Rb2NaBiBr6 (rubidium sodium bismuth bromide) (#14) was studied in r2SCAN+rVV10, where its mean Bader basin volume (Rb) equals 28.9 Å³, its mean Bader basin volume (Na) equals 9.4 Å³, its mean Bader basin volume (Bi) equals 21.6 Å³ and its mean Bader basin volume (Br) equals 42.1 Å³.
Within DFT-HSE06, Mg3Co3(AsO4)4 (#14) is found to have a sizes of the largest moments within atomic spheres (Co) of 2.58 μB.
A Te vacancy in CuGaTeSe (#9) was studied in DD-RSH-CAM (remark: further charges may be stable), where its transition level above valence band (+2/0) equals 0.19 eV, its transition level below conduction band (+2/0) equals 1.57 eV, its transition level above valence band (0/-2) equals 1.21 eV and its transition level below conduction band (0/-2) equals 0.55 eV.
BaNi3FeO8 (barium nickel iron oxide) (#12) was studied in r2SCAN+U shifted to the HSE06 gap, where its calculated onset above band gap equals 0.24 eV, its onset of direct absorption at 10 per μm equals 3.34 eV, its direct absorption at 589 nm equals 0.00 per μm and its efficiency of an ideal solar cell 0.5 μm thick by direct absorption equals 14.0 %.
Li2TlGaSe4 (lithium thallium gallium selenide) (#121) (+3% [001]/[110] shear strain) was studied in DFT-HSE06, where its mean electron effective mass equals 0.17 electron masses.
Within r2SCAN and r2SCAN+rVV10, SrCa8Sb6 (strontium calcium antimonide) (#148) is found to have an electronic permittivity of 7.50, an ionic permittivity of 6.28, a refractive index of 2.74, a birefringence of 0.112, a reflectance below the gap of 0.216 and an electronic polarisability of 84.1 Å³ per formula unit.
SrEuCl4 (strontium europium chloride) (#123) was studied in r2SCAN+rVV10 shifted to the HSE06 gap, where its onset of direct absorption at 1 per μm equals 3.90 eV, its calculated onset above band gap equals 0.16 eV, its onset of direct absorption at 10 per μm equals 4.46 eV, its direct absorption at 589 nm equals 0.00 per μm and its efficiency of an ideal solar cell 0.5 μm thick by direct absorption equals 0.1 %.
Within r2SCAN+rVV10, a MgBe2N2(10-11)/CuSbS2(001) junction is found to have a work of separation of 0.48 J/m², a shortest distance across of 2.05 Å and an interface dipole of -0.47 eV.
Within PBEsol+DMFT, TiAuGa intermetallic (#216) is found to have a largest lasting moment of a d shell in the paramagnet of 0.013 μB and a largest instantaneous moment of a d shell of 1.627 μB.
La6WO12 (R-3) (at 600 K) was studied in DFT-r2SCAN, where its lattice thermal conductivity within one 100 nm grain (a) equals 1.7 W/(m K), its lattice thermal conductivity within one 100 nm grain (b) equals 1.7 W/(m K) and its lattice thermal conductivity within one 100 nm grain (c) equals 1.8 W/(m K).
Cs2U2O7 (cesium uranium oxide) (#12) was studied in r2SCAN + SOC, where its r2SCAN gap with the coupling equals 1.40 eV.
Li2YIn (Fm-3m) was studied in DFT-r2SCAN, where its reflectance (450 nm) equals 46 %, its reflectance (550 nm) equals 45 %, its reflectance (633 nm) equals 42 % and its reflectance (650 nm) equals 42 %.
The (010) surface of Sc2ZrCo intermetallic (#62) was studied in DFT-r2SCAN, where its adsorption energy of H by r2SCAN equals -1.20 eV, its adsorption energy of N by r2SCAN equals -2.80 eV and its adsorption energy of H less that of N by r2SCAN equals 1.60 eV.
ordered Sr0.5Ca0.5AuAs(0001) surface (#187) was studied in r2SCAN+rVV10, where its surface energy equals 1.07 J/m².
Within r2SCAN+rVV10, SrLa2SbN (#123) is found to have an electrons per atom (filled shells, La 5d) of 2.1, a band centre from the Fermi level (filled shells, La 5d) of -2.32 eV, an electrons per atom (filled shells, La 4f) of 0.2, a band centre from the Fermi level (filled shells, La 4f) of -2.21 eV, an electrons per atom (filled shells, Sb 5s) of 1.6 and a band centre from the Fermi level (filled shells, Sb 5s) of -9.75 eV.
the DyCl3(001)/CuBSe2(110) heterojunction was studied in r2SCAN+rVV10 with HSE06 band edges (remark: 4f levels left out), where its valence offset (film less substrate) equals -3.07 eV and its conduction offset (film less substrate) equals -0.631 eV.
CaMnO(BO3) (#62) was studied in DFT-HSE06, where its sizes of the largest moments within atomic spheres (Mn) equals 3.29 μB.
Sr2FeMoO6 (P21/c) was studied in r2SCAN+U shifted to the HSE06 gap, where its calculated onset above band gap equals 0.81 eV, its onset of direct absorption at 10 per μm equals 1.25 eV, its direct absorption at 589 nm equals 2.9 per μm and its efficiency of an ideal solar cell 0.5 μm thick by direct absorption equals 3.3 %.
PdIn10S10 (palladium indium sulfide) (#55) was studied in r2SCAN+rVV10, where its energy above hull equals 49 meV/atom, its cohesive energy equals 3.60 eV/atom and its density equals 5.21 g/cm³.
Within DFT-r2SCAN, BaCaMgAu2 intermetallic (#119) is found to have a formation energy of -0.65 eV per atom.
Within r2SCAN+U, NaFeF3 (Pnma) is found to have a Neel temperature of 70 K, a mean field temperature of 98 K, a Curie Weiss temperature of -100 K, a magnon bandwidth of 13 meV and a fastest magnon speed of 4.5 km/s. Experiment gives it a Néel temperature of 90 K (orthorhombic perovskite, onset of long-range order, weak ferromagnetism, magnetic susceptibility) and a Curie-Weiss temperature of -124 K (from the magnetic susceptibility, on a powder).
Within r2SCAN+rVV10 with HSE06 band edges, the CeO2(111)/hexagonal Si3N4(0001) heterojunction is found to have a valence offset (film less substrate) of -1.99 eV and a conduction offset (film less substrate) of -4.30 eV.
BaS3 (barium sulfide) (#113) was studied in r2SCAN+rVV10 and r2SCAN, where its largest shear thickness coupling k2 equals 2.7 %, its largest clamped film e31f equals 0.37 C/m² and its largest harvesting figure equals 1.5 GPa.
Within DFT-r2SCAN, Y3IrPt2In2Sn (#38) is found to have an absorption of a small sphere in water (400 to 700 nm) of 13 μm²/μm³ and an absorption of a small sphere in water (700 to 1350 nm) of 8.1 μm²/μm³.